Computed values

Calculations on orthorhombic SnGa$_3$Ba$_4$ (Pmm2, No. 25) with r2SCAN yield a net spin moment of 0.19 Bohr magnetons per atom.
Calculations on AgIn5Te4S4 (P-42m) with r²SCAN+rVV10 yield a net spin moment of 0.00 Bohr magnetons per atom.
Calculations on tetragonal Cr$_2$RbCs$_2$Cl$_7$ (I4/mmm, No. 139) with r²SCAN+U+rVV10 yield a net spin moment of 0.67 Bohr magnetons per atom.
With r²SCAN+U, we obtain for MgMnF4 (Cm) a net spin moment of 0.00 Bohr magnetons per atom.
Calculations on monoclinic Cr$_3$TlO$_8$ (C2/m, No. 12) with r²SCAN+U yield a net spin moment of 0.00 Bohr magnetons per atom.
Calculations on Ca2TaVO6 (P21/c) with r²SCAN+U yield a net spin moment of 0.00 Bohr magnetons per atom.
Calculations on rhombohedral Zr$_2$Hf$_2$LaBa$_3$O$_{12}$ (R$\bar{3}$, No. 148) with r2SCAN yield a net spin moment of 0.00 Bohr magnetons per atom.
With r2SCAN, we obtain for rhombohedral Al$_3$ZnPd$_4$ (R$\bar{3}$m, No. 166) a net spin moment of 0.00 Bohr magnetons per atom.
Calculations on IrCoGa2 (P4/mmm) with r²SCAN+rVV10 yield a net spin moment of 0.14 Bohr magnetons per atom.
With r2SCAN, we obtain for orthorhombic Bi$_2$MgO$_6$ (magnesium bismuthate) (Pbcn, No. 60) a net spin moment of 0.00 Bohr magnetons per atom.
With r²SCAN+U, we obtain for double perovskite CoCa$_2$TeO$_6$ a net spin moment of 0.00 Bohr magnetons per atom.
With r2SCAN, we obtain for full-Heusler MnCo$_2$Ge a net spin moment of 1.25 Bohr magnetons per atom. Measurements on MnCo2Ge (Fm-3m) find a saturation moment per atom of 1.232 μB.
With r2SCAN, we obtain for Sc3InO6 (Ia-3) a net spin moment of 0.00 Bohr magnetons per atom.
Calculations on triclinic MoN$_2$F$_4$ (P$\bar{1}$, No. 2) (external pressure of 2 GPa) with HSE06 yield a net spin moment of 0.29 Bohr magnetons per atom.
With r2SCAN, we obtain for orthorhombic In$_3$RbO$_5$ (Pnma, No. 62) a net spin moment of 0.00 Bohr magnetons per atom.
Calculations on monoclinic NiV$_2$Si$_2$ (C2/m, No. 12) with r2SCAN yield a net spin moment of 0.00 Bohr magnetons per atom.